DFT results

Formula, Symmetry, System, Method, Remark, Result, experiment
trigonal GaAl2PSb2, P3m1, -, PET-OMAD-S (machine-learned potential), -, lowest ω_opt(Γ) (< 0 if imaginary) 41.47 cm^-1; average linear CTE at 300 K 4.174 ×10⁻⁶ K⁻¹; linear thermal expansivity normal to the c-axis at 300 K 4.124 ×10⁻⁶ K⁻¹; linear thermal expansivity along c at 300 K 4.274 ×10⁻⁶ K⁻¹; Grüneisen parameter at 300 K 0.496; constant-pressure heat capacity (Cp) at 300 K 136.02 J/(mol K), -
rhombohedral Sr3RuO6, R-3, -, r2SCAN meta-GGA, -, constant-volume heat capacity at 50 K 38 J/(mol K); constant-volume heat capacity at 100 K 96 J/(mol K); constant-volume heat capacity at 200 K 172 J/(mol K); constant-volume heat capacity at 298 K 206 J/(mol K); constant-volume heat capacity at 600 K 237 J/(mol K); constant-volume heat capacity at 1000 K 245 J/(mol K), -
RhNiGe, F-43m, -, PBEsol+DMFT, -, electronic specific heat coefficient 4.578 mJ/(mol K²), -
"amorphous SiAlON (24.6 at.% Si, 13.2 at.% Al, 48.5 at.% O and 13.7 at.% N)", -, -, r2SCAN+rVV10, a learned potential made the glass, lattice vibrational entropy at 300 K 1.54 k_B per atom; phonon zero-point energy 102 meV atom⁻¹, -
MnFeB2, Pmc21, -, r2SCAN meta-GGA, -, E_hull 18 meV atom⁻¹; atomisation energy per atom 5.44 eV/atom; density of states at the Fermi level 0.47 per eV per atom; unrenormalized Sommerfeld coefficient γ0 4.40 mJ/(mol K²); ρ 6.61 g/cm³, -
Cu2AuF8, C2/m, -, r2SCAN+U+rVV10, -, E_hull 159 meV atom⁻¹; density of states at the Fermi level 0.17 per eV per atom; unrenormalized Sommerfeld coefficient γ0 4.4 mJ/(mol K²); ρ 5.57 g/cm³; formation enthalpy with spin-orbit coupling -1.370 eV/atom, -
monoclinic V2Pd8Sb, C2/m, -, r2SCAN meta-GGA, -, E_hull 41 meV atom⁻¹; atomisation energy per atom 4.36 eV/atom; density of states at the Fermi level 0.64 per eV per atom; unrenormalized Sommerfeld coefficient γ0 16.7 mJ/(mol K²); ρ 10.64 g/cm³; formation enthalpy with spin-orbit coupling -0.298 eV/atom, -
trigonal SnV2S5Te, P3m1, +0.5% equibiaxial strain in (0001), PBEsol+DMFT, -, electronic specific heat coefficient 43.605 mJ/(mol K²), -
triclinic NiIn2Se4, P1, -, r2SCAN+rVV10, -, constant-volume heat capacity at 50 K 67.9 J/(mol K); constant-volume heat capacity at 100 K 121.8 J/(mol K); constant-volume heat capacity at 200 K 157.5 J/(mol K); constant-volume heat capacity at 298 K 166.6 J/(mol K); constant-volume heat capacity at 600 K 172.2 J/(mol K); constant-volume heat capacity at 1000 K 173.6 J/(mol K), -
amorphous IGZO (Zn:In:Ga = 46:32:22), -, -, r2SCAN+rVV10, a learned potential made the glass, lattice vibrational entropy at 300 K 2.68 k_B per atom; phonon zero-point energy 61.2 meV atom⁻¹, -
Ca2Nb2O7, P-1, -, r2SCAN meta-GGA, -, vibrational contribution to the entropy at 50 K 15 J/(mol K); vibrational contribution to the entropy at 100 K 60 J/(mol K); vibrational contribution to the entropy at 200 K 155 J/(mol K); vibrational contribution to the entropy at 298 K 232 J/(mol K); vibrational contribution to the entropy at 600 K 396 J/(mol K); vibrational contribution to the entropy at 1000 K 529 J/(mol K), "Ca2Nb2O7 (P21): standard entropy = 212.4 J/(mol K) (298.15 K, relaxation calorimetry)"
orthorhombic Mg2Pd5In, Pbam, -, r2SCAN meta-GGA, -, E_hull 0.0 meV atom⁻¹; atomisation energy per atom 3.95 eV/atom; density of states at the Fermi level 0.21 per eV per atom; unrenormalized Sommerfeld coefficient γ0 3.92 mJ/(mol K²); ρ 9.13 g/cm³, -
tetragonal W3MnIr4, I4/mmm, -, r2SCAN meta-GGA, -, E_hull 55 meV atom⁻¹; atomisation energy per atom 7.24 eV/atom; density of states at the Fermi level 0.49 per eV per atom; unrenormalized Sommerfeld coefficient γ0 9.28 mJ/(mol K²); ρ 19.58 g/cm³; formation enthalpy with spin-orbit coupling -0.282 eV/atom, -
orthorhombic VRuRh4, Cmmm, -, r2SCAN meta-GGA, -, E_hull 46 meV atom⁻¹; atomisation energy per atom 5.70 eV/atom; density of states at the Fermi level 0.88 per eV per atom; unrenormalized Sommerfeld coefficient γ0 12.42 mJ/(mol K²); ρ 11.53 g/cm³, -
NaAl(PO4)F, C2/c, -, r2SCAN meta-GGA, -, vibrational contribution to the entropy at 50 K 4.8 J/(mol K); vibrational contribution to the entropy at 100 K 22.4 J/(mol K); vibrational contribution to the entropy at 200 K 70.4 J/(mol K); vibrational contribution to the entropy at 298 K 116.8 J/(mol K); vibrational contribution to the entropy at 600 K 224.8 J/(mol K); vibrational contribution to the entropy at 1000 K 318.4 J/(mol K), -
tetragonal Ni12P5, -, -, r2SCAN meta-GGA, -, E_hull 0.0 meV atom⁻¹; atomisation energy per atom 4.77 eV/atom; density of states at the Fermi level 0.55 per eV per atom; unrenormalized Sommerfeld coefficient γ0 21.9 mJ/(mol K²); ρ 7.79 g/cm³, density = 7.64 g/cm³ (X-ray)